First-principles data

Mn₂PbI₆ (space group C2/m)
functional: PBEsol+DMFT
largest lasting moment of a d shell in the paramagnet: 4.879 μB
largest instantaneous moment of a d shell: 4.891 μB

Cu₄Ni₂Zr₃ (space group P-62m)
functional: DFT-r2SCAN
unscreened plasma energy of free electrons: 3.45 eV
least unscreened plasma energy over polarisations: 2.60 eV
lowest plasmon: 14.49 eV
sunlight absorbed by an opaque piece: 39 %
daylight through a 10 nm film: 22 %
width of hyperbolic range: 0.00 eV

Cu3Au-type Pt₃Cr, +1.5% equibiaxial strain in (001), other strain components zero
functional: PET-OMat-S (machine-learned potential)
lowest optical phonon at the zone centre (negative if imaginary): 103.3 cm⁻¹

magnesium germanium arsenide (100) on top of hexagonal molybdenum ditelluride (0001)
functional: r2SCAN+rVV10
work of separation: 0.29 J/m²
shortest distance across: 3.13 Å
interface dipole: 0.19 eV

KBiO2 (space group C2/c), (010) surface, ending in K over Bi
functional: DFT-r2SCAN
outer atoms move out from slab middle (K): -0.06 Å

Mg2PtGaO6 (space group R3)
functional: DFT-r2SCAN
net magnetic moment: 0.09 μB/atom

Ca₃TeSe₂ (space group Cmcm)
functional: DFT-r2SCAN
net magnetic moment: 0.00 μB/atom

AlPtMn (space group P6₃/mmc), (0001) face, top layer a half-occupied layer of Mn, then PtAl
functional: DFT-r2SCAN
surface energy: 1.45 J/m2

VTaCs₂Cl₁₂ (space group P2/m)
functional: TPSS
remark: doubtful: it includes the strain energy of another functional's geometry
energy of mixing from CsVCl6 and CsTaCl6 in the C2/m structure: 0.660 meV/atom

NaY2PaS6 (space group R3)
functional: r2SCAN+rVV10
volume: 25.4 Å³/atom

AlPt₄La₂Si₃ (space group C222), neutral native Si interstitial (Siᵢ), pure-element reservoirs, 30-atom supercell
functional: r2SCAN+SOC
remark: doubtful: it includes the strain energy of another functional's geometry
formation energy: 1.74 eV

NbS2Br2 (space group P-1), at 300 K
functional: r2SCAN+rVV10
frequency below which heat is carried (50%): 44 cm-1
frequency below which heat is carried (90%): 97 cm-1

Y₂C₃N₆ (space group C2/m), native Y interstitial (Yᵢ)
functional: r2SCAN with HSE06 band edges
transition level above valence band (+3/+2): 1.67 eV
transition level below conduction band (+3/+2): 1.90 eV
transition level above valence band (+2/+1): 2.82 eV

Cs3Rb3Au2Br4 (space group C2/m)
functional: MS2
hole mass (harmonic mean over directions): 1.802 m_e

Y₂S₃ (space group R-3)
functional: DFT-PBEsol
volume: 25.7 Å³/atom
measured: Y2S3 (P21/m): volume = 23.57 Å³/atom (293 K, diffraction)

C8H8ClCuN2 (space group P-1)
functional: r2SCAN+rVV10
elastic constant (C11): 16.3 GPa
elastic constant (C12): 8.8 GPa
elastic constant (C13): 6.7 GPa
elastic constant (C22): 39.7 GPa
elastic constant (C23): 16.2 GPa
elastic constant (C33): 23.1 GPa

Hf₃Ba₄S₁₀ (space group I4/mmm)
functional: r2SCAN+rVV10
energy above hull: 10 meV/atom
cohesive energy: 5.71 eV/atom
density: 5.35 g/cm³
formation energy with spin-orbit coupling: -2.193 eV/atom

PdCs₂C₂ (space group P-3m1)
functional: DFT-HSE06
computed band gap: 2.59 eV

SrPtCuGe2 (space group I-4m2)
functional: DFT-r2SCAN
formation energy: -0.60 eV/atom

C15H15N3O5Zn (space group P-1)
functional: r2SCAN+rVV10
formation energy: -0.34 eV/atom

4H-AlN, (11-20) face
functional: r2SCAN+rVV10
surface ionization energy: 5.86 eV

LaScS3 (space group Pnma)
functional: DFT-r2SCAN
mean Bader charge (La): 1.97 e
mean Bader charge (Sc): 1.88 e
mean Bader charge (S): -1.28 e

CrMnPtGa (space group F-43m)
functional: DFT-r2SCAN
sizes of spin moments (with spin-orbit coupling, Cr): 3.13 μB
sizes of spin moments (with spin-orbit coupling, Mn): 3.92 μB
sizes of spin moments (with spin-orbit coupling, Pt): 0.18 μB
net spin moment (with spin-orbit coupling): 0.99 μB per formula unit

ZnTe (space group F-43m), N on Te's site next to N on Te's site
functional: DFT-HSE06
remark: the host may rearrange around N_Te–N_Te(+2)
binding energy (positive if they attract) (Fermi level at the valence band's top): 2.30 eV